{"compound": "Pb4HgSe5", "space_group": "R-3m", "method": "r²SCAN", "volume per atom [A^3/atom]": 28.2}
{"compound": "Mn2ScSi2", "space_group": "I4/mmm", "method": "r²SCAN", "volume per atom [A^3/atom]": 14.7}
{"compound": "AuAgCs2Te2", "space_group": "P-6m2", "method": "r²SCAN", "volume per atom [A^3/atom]": 37.4}
{"compound": "AlGa2Co3", "space_group": "P4/mmm", "method": "PET-OMat-S (machine-learned potential)", "volume per atom [A^3/atom]": 11.8}
{"compound": "AlGa2In3P6", "space_group": "C222", "method": "GFN1-xTB (tight binding)", "volume per atom [A^3/atom]": 23.9}
{"compound": "C10H6O2", "space_group": "P-1", "system": "at 0.5 gigapascals", "method": "rVV10", "volume per atom [A^3/atom]": 9.4}
{"compound": "Cd7Gd3", "space_group": "Cmmm", "method": "PBEsol", "volume per atom [A^3/atom]": 23.0}
{"compound": "IrCu2Cs2O6", "space_group": "R-3m", "method": "r²SCAN", "volume per atom [A^3/atom]": 16.5}
{"compound": "SnZn2CdMg28O32", "space_group": "I4/mmm", "method": "r2SCANh", "volume per atom [A^3/atom]": 9.7}
{"compound": "Co2RhMo", "space_group": "P3m1", "method": "SevenNet-l3i5 (machine-learned potential)", "volume per atom [A^3/atom]": 13.1}
{"compound": "PtAlRhO6", "space_group": "P-31c", "method": "r²SCAN", "volume per atom [A^3/atom]": 9.8}
{"compound": "Co8Ir", "space_group": "I4/mmm", "method": "r²SCAN", "volume per atom [A^3/atom]": 11.4}
{"compound": "cadmium zirconate (CdZrO3)", "space_group": "Pnma", "system": "at 20 gigapascals", "method": "vdW-DF2", "volume per atom [A^3/atom]": 12.3}
{"compound": "ScZr2Ta3C6", "space_group": "C2/m", "method": "r²SCAN", "volume per atom [A^3/atom]": 11.9}
{"compound": "Ni8ZnHg5Ge2", "space_group": "Amm2", "method": "PBEsol", "volume per atom [A^3/atom]": 13.9}
{"compound": "In4N3As", "space_group": "P3m1", "method": "r2SCAN+SOC", "volume per atom [A^3/atom]": 18.2}
{"compound": "Sb3SeS3", "space_group": "P-1", "method": "r2SCAN+D4", "volume per atom [A^3/atom]": 28.1}
{"compound": "rock-salt LiBr", "space_group": "Fm-3m", "method": "r²SCAN", "volume per atom [A^3/atom]": 20.6, "experiment": "volume 20.81 Å³/atom (diffraction)"}
{"compound": "chalcopyrite magnesium silicon arsenide", "method": "HSE06", "volume per atom [A^3/atom]": 23.3}
{"compound": "BeZnI4", "space_group": "I222", "method": "r2SCAN+rVV10", "volume per atom [A^3/atom]": 36.0}
{"compound": "SrNiCuSi", "space_group": "P63mc", "method": "PBEsol", "volume per atom [A^3/atom]": 18.6}
{"compound": "Pb3BiZr4La4", "space_group": "I4mm", "method": "HSE06", "volume per atom [A^3/atom]": 29.7}
{"compound": "AlCr8", "space_group": "C2/m", "method": "PBEsol", "remark": "doubtful: it relaxed to a cell whose proportions differ from the given one's by over 8%", "volume per atom [A^3/atom]": 11.5}
{"compound": "BiLa2As", "space_group": "P4/mmm", "system": "at 1 gigapascals", "method": "AM05", "volume per atom [A^3/atom]": 31.6}
{"compound": "AlIn2Mg", "space_group": "I-4m2", "method": "r²SCAN", "volume per atom [A^3/atom]": 21.9}
{"compound": "ZrAgGa2", "space_group": "P4/mmm", "system": "at 1.5 GPa", "method": "r²SCAN", "volume per atom [A^3/atom]": 17.3}
{"compound": "Sc4HfN4", "space_group": "R-3m", "method": "r²SCAN", "volume per atom [A^3/atom]": 12.9}
{"compound": "Al3InBAs5", "space_group": "R3m", "method": "r²SCAN", "volume per atom [A^3/atom]": 22.2}
{"compound": "GaAu3BaS4", "space_group": "P212121", "method": "r²SCAN", "volume per atom [A^3/atom]": 25.8}
{"compound": "BiTiPb2Se6", "space_group": "R-3", "method": "PBEsol", "volume per atom [A^3/atom]": 27.7}
{"compound": "CdHgSBr", "space_group": "Cmmm", "method": "vdW-DF-cx", "volume per atom [A^3/atom]": 26.5}
{"compound": "Sn2ZrO6", "space_group": "Pbcn", "method": "r²SCAN", "volume per atom [A^3/atom]": 12.1}